DFT results

According to r2SCAN, orthorhombic Zr-Pd-Al compound ZrPdAl (Cmcm, no. 63) has an electric field gradient Vzz at Zr of -1.85 ×10²¹ V/m², a zirconium electric field gradient (EFG) asymmetry parameter of 0.66, a magnitude of the Zr quadrupole coupling constant of 7.89 MHz, a highest NQR transition frequency for Zr of 2.21 MHz, an electric field gradient Vzz at Pd of -6.69 ×10²¹ V/m² and a palladium electric field gradient (EFG) asymmetry parameter of 0.06.

At the r2SCAN+D3(BJ)+SOC level, Sr2Bi2O7 (Imma) (-1.6% uniaxial strain along [001]) shows a total energy per atom referenced to zero strain of 2.023 meV per atom and an applied uniaxial stress (σ > 0 for tension) of -2.713 GPa.

At the r2SCAN with HSE06 band edges level, the S_F defect in tetragonal AgSrSF (P4/nmm, no. 129) (at the chemical potential limit most favorable to the defect) (remark: further charges may be stable; The perfect crystal gains by a distortion that a defect or a carrier set off in another calculation, so it is probably unstable at 0 K, and these numbers are for the undistorted form) shows an E_f(q = +1, EF = E_VBM) of 1.74 eV and an E_f(q = -1, EF = E_VBM) of 3.60 eV.

According to r2SCAN+rVV10 with HSE06 band edges, Te vacancy in CdZnTe2 (Cm) (site 2a at 0.31 0 0.32) (remark: further charges may be stable) has a ZPL energy for hole capture by the +1 charge state of 1.11 eV, a ⟨ħω⟩ (h⁺ capture, initial q = +1) of 9 meV and a classical barrier ΔEb for non-radiative hole capture in the +1 charge state of 0.01 eV.

At the r2SCAN level, monoclinic Sr3CaIr2O9 (strontium calcium iridium oxide) (P2_1/c, no. 14) (at T = 600 K) shows a κL along a in a single 100 nm grain of 1.3 W/m-K, an intragranular κ_lat along the b axis (grain size 100 nm) of 1.4 W/m-K and a κL along c in a single 100 nm grain of 1.5 W/m-K.

At the LDA level, Ag2PdO2 (Immm) (+2% biaxial strain in the (010) plane, other dimensions held) (remark: without LO-TO splitting) shows a highest phonon wavenumber at q = 0 (without LO–TO splitting) of 478 cm⁻¹.

According to PBEsol, tetragonal Pt-Pd compound Pt5Pd(110) (P4/mmm, no. 123) (7.8 Å thin film) has a near-Fermi-level density of states (DOS, window half-width ≈ 0.2 eV) of 1.759 states/eV per atom.

According to r2SCAN, hexagonal Sr-Mg-Zn compound SrMg3Zn2 (P6/mmm, no. 191) has an elastic stiffness C11 of 62.8 GPa, an elastic stiffness C12 of 23.3 GPa, an elastic stiffness C13 of 29.6 GPa, an elastic stiffness C33 of 72.3 GPa and an elastic stiffness C44 of 32.2 GPa.

At the r2SCAN with HSE06 band edges level, the V_Zn defect in tetragonal MgZn3Se4 (magnesium zinc selenide) (I-42m, no. 121) (4d (0, 0.5, 0.25), growth limit minimizing the defect's ΔHf) (remark: further charges may be stable) shows an energy of defect formation with the Fermi level at the gap centre of 1.36 eV.

According to r2SCAN, Sc2Ru5GaSi2 (P4/mbm) has an elastic stiffness C11 of 276 GPa, an elastic stiffness C12 of 183 GPa, an elastic stiffness C13 of 133 GPa, an elastic stiffness C33 of 340 GPa, an elastic stiffness C44 of 94.8 GPa and an elastic stiffness C66 of 110 GPa.

At the r2SCAN+rVV10 with HSE06 band edges level, the Li_Ge defect in α-germanium(II) selenide (Pnma, no. 62) (at the chemical potential limit most favorable to the defect) shows an E_f(q = 0, EF = E_VBM) of 0.90 eV and an E_f(q = -1, EF = E_VBM) of 0.95 eV.

At the r2SCAN level, Mg8Pd2Pt (C2/m) shows a shortest Mg–Pt bond length of 2.68 Å and a shortest Mg–Pd bond length of 2.69 Å.

At the r2SCAN+rVV10 level, tetragonal LiGdBr4 (lithium gadolinium bromide) (I4_1/a, no. 88) shows a convex hull distance ΔE_hull of 33 meV per atom, a cohesive energy of 3.93 eV/atom and a ρ of 4.95 g cm⁻³.

At the r2SCAN level, triclinic Ag3AuF12 (silver gold fluoride) (P-1, no. 2) shows a per-atom electron population of the occupied Ag(4d) states of 9.1, an occupied Ag 4d band center relative to the Fermi level of -2.85 eV, a per-atom electron population of the occupied Au(5d) states of 7.9, an occupied Au 5d band center relative to the Fermi level of -6.46 eV, a per-atom electron population of the occupied F(2p) states of 5.5 and an occupied F 2p band center relative to the Fermi level of -3.44 eV.

According to HSE06, cubic Cs2RbPuF6 (cesium rubidium plutonium fluoride) (Fm-3m, no. 225) has a computed minimum direct band gap of 3.21 eV.

According to r2SCAN+rVV10, orthorhombic SnAg2SiTe4(110) (Fmm2, no. 42) (terminated by Te over Te and Ag2SnSi, from the bulk band edges) has a surface ionization potential (IP) of 5.0 eV.

At the r2SCAN level, monoclinic Zn-Ga-Al compound ZnGa5Al4 (C2/m, no. 12) shows a product of resistivity and electron mean free path along the least favourable axis of 10.4 ×10⁻¹⁶ Ω m².

At the r2SCAN+rVV10 with HSE06 band edges level, the PbS (110)/cubic CdS (110) heterojunction, coincidence cell 2 shows a valence band discontinuity ΔEv (positive if higher in the film) of 1.43 eV and a conduction band discontinuity ΔEc (positive if higher in the film) of -0.232 eV.

According to r2SCAN, HfTiCo2Sb2 (Pm) has a density of states effective mass for electrons of 3.8 m_e, a conduction band effective density of states Nc at 300 K of 1.9e+20 cm^-3, an energy offset of the second conduction band from the first of 0.00 eV, a hole eff. mass of 1.5 m_e, an effective hole mass for density of states calculations of 4.4 m_e and a valence band effective density of states Nv at 300 K of 2.3e+20 cm^-3.

According to r2SCAN with HSE06 band edges, NbIr on top of SiGe (001) (remark: this method failed its lab check) has a Schottky barrier Φn of 0.66 eV and a Schottky barrier Φp of 0.38 eV.

At the HSE06+D3 level, CdTe (Pbam) shows a HSE06 bulk modulus of 28 GPa, a HSE06 shear modulus G of 13 GPa, an elastic modulus E at the HSE06 level of 33 GPa, an average sound speed v_avg of 1.63 km/s and a minimum shear modulus of 8.9 GPa. Experiment gives CdTe (F-43m) a shear modulus of 14.2 GPa. Experiment gives CdTe (zincblende, F-43m) a bulk modulus of 42 GPa (powder, high-pressure XRD) and a Young's modulus of 37 GPa.

At the r2SCAN level, Sr2Pd5Cu2Bi (P4/mbm) shows a Fermi-level DOS projected onto Sr 4d orbitals (per eV per Sr atom) of 0.11, a Fermi-level DOS projected onto Pd 4d orbitals (per eV per Pd atom) of 0.15, a Fermi-level DOS projected onto Cu 3d orbitals (per eV per Cu atom) of 0.061, a Fermi-level DOS projected onto Bi 6s orbitals (per eV per Bi atom) of 0.048 and a Fermi-level DOS projected onto Bi 6p orbitals (per eV per Bi atom) of 0.45.

According to r2SCAN+rVV10 with HSE06 band edges, Pmmn Ag3Sn(021) on P212121 BaGeO3(001) (remark: this method failed a lab check: a barrier's change between two metals on one substrate) has a Schottky barrier Φn of 1.31 eV and a Schottky barrier Φp of 4.20 eV.

According to r2SCAN+SOC, trigonal NaTl3W2O8 (sodium thallium tungsten oxide) (P-3m1, no. 164) has a bandgap (r2SCAN, SOC included) of 3.64 eV.